Simulation summary

According to r2SCAN+U+rVV10, Cs$_{3}$CuMn$_{2}$Cl$_{9}$ (space group C2/m) has a CBM effective mass of 0.85 m_e. According to AM05, NiAgIn$_{4}$ (space group P4/nbm) (SL with (m, n) = (1, 1)) has a DOS near E$_{F}$ (about ±0.4 eV) of 0.448 states/eV per atom. According to DFT-HSE06, FePt$_{5}$Zn$_{4}$ (space group P4/mmm) has a net magnetic moment μ of 0.40 μ_B/atom. According to DFT-PBEsol, CsCl-type IrAl has a ΔE$_{f}$ of -0.93 eV atom⁻¹. In experiments on it, the formation enthalpy is -185.5 kJ/mol, or -0.9613 eV/atom (powder, direct synthesis calorimetry). At the SevenNet-0 (machine-learned potential) level, ZrCo6P4 (space group P-6m2) shows a ΔE$_{f}$ of -0.79 eV atom⁻¹. According to DFT-r2SCAN, Sc$_{3}$Mg$_{2}$Hf$_{2}$ (space group Cmmm) has an average net Bader charge per Sc atom of 0.86 e, an average net Bader charge per Mg atom of -0.10 e and an average net Bader charge per Hf atom of -1.20 e. According to r2SCAN with HSE06 band edges, N substituting for O in M-fergusonite LuNbO$_{4}$ (Wyckoff site 8f, x = 0.25, y = 0.03, z = 0.79) has a number of unpaired electrons per defect of charge +3 of 0.00, a number of unpaired electrons per defect of charge +2 of 1, a number of unpaired electrons per defect of charge +1 of 0.00 and a number of unpaired electrons per defect of charge -1 of 0.00. According to r2SCAN+rVV10 with HSE06 band edges, a vacant N site in C$_{17}$H$_{17}$NO$_{4}$Zn (space group C2) has a number of unpaired electrons per defect of charge +1 of 0.00, a number of unpaired electrons per defect of charge 0 of 1 and a number of unpaired electrons per defect of charge -1 of 0.00. According to DFT-r2SCAN, La$_{8}$Au$_{2}$Zn (space group C2/m) has a C46 of 0.0 GPa. At the DFT-r2SCAN level, a neutral vacant Zr site in Zr$_{3}$AlC$_{2}$ MAX phase (space group P6$_{3}$/mmc) (4f position, fractional coordinates 1/3, 2/3, 0.13, zirconium-rich environment) shows an unrelaxed formation energy E$_{f}$ of 6.42 eV. According to DFT (LDA), beta-PbO$_{2}$ has a softest optical mode frequency at q = 0 (negative if unstable) of -48.80 1/cm. According to DFT-r2SCAN, HgGa$_{4}$P$_{4}$Se (space group R3m) has an average net Bader charge per Hg atom of 0.35 e, an average net Bader charge per Ga atom of 0.92 e, an average net Bader charge per P atom of -0.85 e and an average net Bader charge per Se atom of -0.63 e. At the DFT-HSE06 level, Ca on Ag's site in CaAgBi (space group P63mc) shows a (+1/0) defect level above the top of the valence band of 0.13 eV and a (+1/0) defect level below the bottom of the conduction band of 0.00 eV. According to DFT-r2SCAN, AgZr$_{2}$S$_{4}$ (space group Fd$\bar{3}$m) has a closest Ag–S contact distance of 2.48 Å and a closest Zr–S contact distance of 2.59 Å. At the DFT-HSE06 level, CrICl2 (space group C2/m) shows a calculated band gap of 2.76 eV. At the mBEEF level, orthorhombic ordered W0.5Mo0.5IrCo2 (space group No. 38) shows a ΔE$_{f}$ of -0.13 eV atom⁻¹. At the r2SCAN+rVV10 level, TaTe$_{4}$(100)/SnO$_{2}$(110) (remark: this method failed a lab check: work of separation) shows a separation work of 0.641 J/m2. According to DFT-HSE06, CrO(PO$_{4}$) (space group P$\bar{1}$) has a size of the largest magnetic moment inside any chromium atomic sphere of 1.71 μ_B. According to r2SCAN+U, Li2PuTiF8 (space group I-4) has a ΔE$_{hull}$ of 54 meV atom⁻¹ and a mass per unit volume of 5.46 g cm⁻³. At the DFT-r2SCAN level, NbMnRuIr (space group F$\bar{4}$3m) shows an absolute local spin moment on Mn including SOC of 3.96 μ_B, an absolute local spin moment on Ru including SOC of 0.51 μ_B, an absolute local spin moment on Ir including SOC of 0.34 μ_B and a total m$_{s}$ (with SOC) of 4.88 μB per formula unit. According to r2SCAN+U, Li$_{3}$CoMnO$_{5}$ (space group C2/m) has a volume per atom of 8.1 A^3/atom. At the DFT-r2SCAN level, Sc$_{4}$NiIr$_{3}$ (space group I4/mmm) shows a Sc-site V$_{zz}$ of 1.01 ×10²¹ V/m², an electric field gradient asymmetry η at the scandium nucleus of 0.12, an absolute value of eQV_zz/h at the scandium nucleus of 5.37 MHz and a highest zero-field quadrupole resonance frequency of the Sc nuclei of 1.15 MHz. According to DFT-r2SCAN, CsClF$_{6}$ (space group R$\bar{3}$m) (ε = +2% along [11$\bar{2}$0], all other strain components zero) has an ε$_{s}$ of 7.8. At the r2SCAN+rVV10 level, Ba$_{8}$NiRh$_{2}$ (space group C2/m) shows a μ_0M_s of 0.010 T and a spin polarization at the Fermi level of -10 %.